DFT-HSE06 predicts that MnCo3B2 [#42] has a calculated bandgap of 0.00 eV.

DFT-HSE06 predicts that UCl2F2 [#12] has a calculated bandgap of 3.45 eV.

DFT-HSE06 gives Sr3TeSe2 [#164] a calculated bandgap of 2.53 eV.

DFT-r2SCAN predicts that modified spinel magnesium orthosilicate (external pressure of 20 GPa) has a calculated bandgap of 6.23 eV. Measurements on Mg2SiO4 (forsterite, Pnma) at ambient pressure find an optical gap of 7.5 eV (single crystal, onset of absorption, possibly excitonic, band gap may be higher, optical transmission).

DFT-r2SCAN gives praseodymium tetraboride [#127] (remark: 4f levels left out) a calculated bandgap of 0.00 eV.

G0W0 with spin-orbit coupling predicts that YSc(PO4)2 [#119] has a calculated bandgap of 7.72 eV.

DFT-HSE06 predicts that cesium oxide [#227] has a calculated bandgap of 2.21 eV. In the lab, Cs2O (R-3m) shows a band gap of 2.0 eV.

DFT-r2SCAN gives CuAgB2S4 [#82] (+2.4% isotropic strain within the (100) plane) a calculated bandgap of 2.23 eV.

PBEsol+DMFT gives Pd4Au5 [#139] a calculated bandgap of 0.00 eV.

DFT-r2SCAN gives cubic scandium oxide a calculated bandgap of 4.43 eV. As measured, it has a band gap of 6.3 eV.

DFT-HSE06 gives CuNiO2 [#47] (uniaxial strain ε = +1% along [010]) a calculated bandgap of 0.00 eV. In experiments on CuNiO2 (phase not stated), the band gap is 2.4 eV (sol-gel film, grain size 115 nm).

DFT-HSE06 gives a statistically disordered mixed crystal of Cu2Cd0.5Mg0.5SiSe4 [#31] a calculated bandgap of 1.81 eV.

DFT-HSE06 gives Mg4BC [#156] a calculated bandgap of 0.00 eV.

DFT-HSE06 predicts that Re2OBr8 [#2] has a calculated bandgap of 0.75 eV.

r2SCAN+U predicts that CaCu3O4 [#223] has a calculated bandgap of 0.84 eV.

DFT-HSE06 predicts that BaCdOPo [#186] (+2.25% biaxial strain parallel to (10-10), zero out-of-plane strain) has a calculated bandgap of 1.33 eV.